Compound, Symmetry, Case, Theory, Remark, Result, measured
Ca4Ag2Ge, R-3m, -, r2SCAN, -, CIE 1976 lightness 83; CIE a* -6; CIELAB b* 7; CIELAB chroma C* 9, -
rock-salt silver chloride, Fm-3m, -, AM05, -, G_iso 7.29 GPa; isotropic Young's modulus 20.9 GPa; ν_iso 0.431; c11 64.7 GPa; c12 42.8 GPa; c13 42.8 GPa, "shear modulus = 7.1 GPa, Young's modulus = 20 GPa, Poisson's ratio = 0.414 (isotropic average of measured elastic constants), C11 = 60.1 GPa (single crystal, 293 K, ultrasonic), C12 = 36 GPa (NaCl structure)"
Dy2BC, C2/m, (20-1) surface, r2SCAN, -, work function φ 3.48 eV, -
Fr2TlYBr6, Fm-3m, -, r2SCAN+rVV10 shifted to the HSE06 gap, -, direct absorption onset at α = 10 μm⁻¹ 5.38 eV; α_dir(589 nm) 0.00 per μm; maximum theoretical PV efficiency for a 0.5-micrometer-thick absorber (direct absorption only) 0.0 %, -
MgZnSe2, P3m1, -, r2SCAN+rVV10, -, energy above the hull (EAH) 33 meV atom⁻¹; E_coh per atom 3.34 eV atom⁻¹; density ρ 4.24 g/cm3, -
Fm-3m TbAs(100) on P63cm YInO3(10-10), -, -, r2SCAN+rVV10, this method failed a lab check: work of separation, ideal work of separation 0.987 J/m², -
Ge2SiO6, C2/c, "fluorine replacing oxygen, 8f site at (0.1, 0.17, 0.16), most favorable growth conditions for the defect", r2SCAN with HSE06 band edges, -, defect formation energy at the valence band maximum (q = +1) -2.14 eV; defect formation energy at the valence band maximum (q = 0) 1.46 eV; defect formation energy at the valence band maximum (q = -1) 5.58 eV, -
YAl6Si18O2N30, P1, -, r2SCAN, -, net spin moment 0.00 μ_B/atom, -
chalcopyrite MgSnAs2, I-42d, -, "HSE06 with spin-orbit coupling, on the junction's k-mesh", -, computed energy gap E_g of the crystal forming the junction (spin-orbit interaction included) 1.16 eV, -
Mn2PtSe6, C2/m, -, r2SCAN+rVV10, -, cell volume per atom 22.1 Å^3/atom, -
C10H16N4O5, C2/c, -, HSE06, -, computed minimum direct band gap 4.96 eV; computed band gap with SOC 4.92 eV, -
amorphous TiO2, -, "osmium replacing titanium, averaged over sites", r2SCAN, the same calculation in HSE06 failed its lab check; a learned potential made the glass, charge-state transition level (2+/+) referenced to the VBM 1.27 eV; charge-state transition level (+/0) referenced to the VBM 2.05 eV; charge-state transition level (0/-) referenced to the VBM 2.48 eV; charge-state transition level (-/2-) referenced to the VBM 2.66 eV; charge-state transition level (0/2-) referenced to the VBM 2.57 eV, -
two-layer pseudowollastonite (calcium metasilicate), -, -, r2SCAN+rVV10, -, formation energy per atom -3.30 eV atom⁻¹, "formation enthalpy = -389.2 kcal/mol (pseudowollastonite, 298 K)"
HZO, Pc, "lanthanum replacing hafnium paired with scandium replacing hafnium, ordered alloy", HSE06, the host may rearrange around La_Hf–Sc_Hf(0), magnetic moment (q = 0) 0 μB, -
TbGa2, P6/mmm, -, r2SCAN, -, V_zz at the Ga nucleus 0.58 ×10²¹ V/m²; quadrupole asymmetry parameter for gallium 0.00; magnitude of C_Q(Ga) 2.39 MHz; Ga NQR frequency ν_NQR (highest line) 1.19 MHz, -
Sr2MnMoO6, I4/m, "(100) slab, a half-occupied layer of O termination above a half-occupied layer of O and Sr2MnMoO2, from the bulk band edges", r2SCAN+U, -, conduction band minimum below the vacuum level 3.48 eV, -